- Ba₃B₆O₁₁(OH)₂ (space group Pc), at 600 K: r2SCAN median phonon MFP for thermal transport 1.9 nm, median phonon group velocity (heat-carrying modes) 2.7 km s⁻¹, median phonon lifetime (heat-carrying modes) 0.90 ps
- Zn₀.₃₁₂₅Cd₀.₆₈₇₅Se–Cd₀.₄₃₇₅Mg₀.₅₆₂₅S₀.₃₇₅Se₀.₆₂₅ heterointerface, (001) orientation, at the in-plane lattice constant of InP: HSE06 with spin–orbit coupling conduction band step from Zn₀.₃₁₂₅Cd₀.₆₈₇₅Se to Cd₀.₄₃₇₅Mg₀.₅₆₂₅S₀.₃₇₅Se₀.₆₂₅ 0.491 eV, valence band step from Cd₀.₄₃₇₅Mg₀.₅₆₂₅S₀.₃₇₅Se₀.₆₂₅ to Zn₀.₃₁₂₅Cd₀.₆₈₇₅Se 0.612 eV, calculated energy gap of Zn₀.₃₁₂₅Cd₀.₆₈₇₅Se 1.56 eV, calculated energy gap of Cd₀.₄₃₇₅Mg₀.₅₆₂₅S₀.₃₇₅Se₀.₆₂₅ 2.66 eV
- ordered Hg₀.₄Zn₀.₆Te (space group R3m), (112̄0) facet, 4.4 Å film: HSE06 E_surf 0.1 J/m^2
- Ca₂MgAu₂Ga₃ (space group Cm): r2SCAN elastic constant C44 54.0 GPa, elastic constant C55 32.2 GPa, elastic constant C66 30.7 GPa, elastic constant C15 -0.5 GPa, elastic constant C25 6.9 GPa, elastic constant C35 7.3 GPa
- LaAgSe₂ (space group Cc): HSE06 calculated electronic band gap 2.0 eV
- Ca₄Ni₂CuC₅ (space group C2/m): r2SCAN magnetic moment 0.0 Bohr magnetons per atom
- ordered Mg₀.₂Cd₀.₈O (space group I4̄), free carriers (electrons): r2SCAN with spin–orbit coupling (remark: The undoped crystal's own electrons and holes change the coefficient by 10 μV/K or more up to 10¹⁸ per cm³ at 900 K, and the second set's often at heavier doping and lower temperature too. Those values hang on the gap, and on giving electrons and holes the same relaxation time. r2SCAN usually makes a gap too narrow. HSE06 gives these bands a gap of 1.62 eV) thermopower at 900 K for a doping level of 1e+18 cm⁻³ -309 μV/K, thermopower at 900 K for a doping level of 1e+19 cm⁻³ -223 μV/K, thermopower at 900 K for a doping level of 1e+20 cm⁻³ -88 μV/K
- ZrNi2Sn (space group P63/mmc), (10-10) surface, 11.0 Å film: HSE06 density of states within about 0.2 eV of the Fermi energy 0.499 states/eV per atom
- La₃AsO₃ (space group C2/m): r2SCAN Pugh's ratio B/G 2.85, longitudinal wave speed c_L 4.62 km s⁻¹, S-wave velocity V_S 2.26 km s⁻¹, mean sound velocity v_m 2.53 km s⁻¹, T_D 273 K, κ_L,min 0.66 W/m-K
- La₆Au₂N (space group P2₁/c): r2SCAN n(N 2p) per atom summed over filled states 3.9, band center ε_2p − E_F of occupied N states -3.32 eV
- C₈H₆Br₄ (space group P1̄): LDA (remark: doubtful: it includes the strain energy of another functional's geometry) formation energy per atom -0.1 eV/atom
- ordered Na₀.₅Li₀.₅TaSe₂ (space group P3̄m1): r2SCAN energy above hull (E_hull) 1 meV atom⁻¹, E_coh 4.71 eV/atom, ρ_calc 7.70 g/cc, spin-orbit-corrected formation energy per atom -1.116 eV/atom
- NbPt₂ (space group Immm): r2SCAN+SOC volume per atom 16 Å³/atom [experiment: volume 15.60 Å³/atom (diffraction)]
- BaMnAsO6 (space group P312): r2SCAN+U electric field gradient V_zz at O 7.42 ×10²¹ V/m², O-site field-gradient asymmetry parameter 0.80, magnitude of the O quadrupole coupling constant 4.59 MHz, highest NQR transition frequency for O 1.26 MHz
- Cu₁₂ZnAl₃ (space group P4/mmm): r2SCAN (remark: metallic, and in good metals electrons carry most of the heat) Pugh's ratio B/G 3.25, longitudinal wave speed c_L 5.20 km s⁻¹, S-wave velocity V_S 2.43 km s⁻¹, mean sound velocity v_m 2.74 km s⁻¹, T_D 356 K, κ_L,min 1.1 W/m-K
- SrPTe₃ (space group P2₁/c), v_{P}: r2SCAN+rVV10 with HSE06 band edges (+/-) CTL above the VBM 1.11 eV, (+/-) CTL below the CBM 0.74 eV